DFT results

Q: What does GGA-PBE give for wurtzite ClCu?
A: The harmonic average of the effective mass of holes over crystal directions is 0.903 m_e.
As measured, ClCu (F-43m) has a hole mass of 2 m_e (experimental value from a literature table).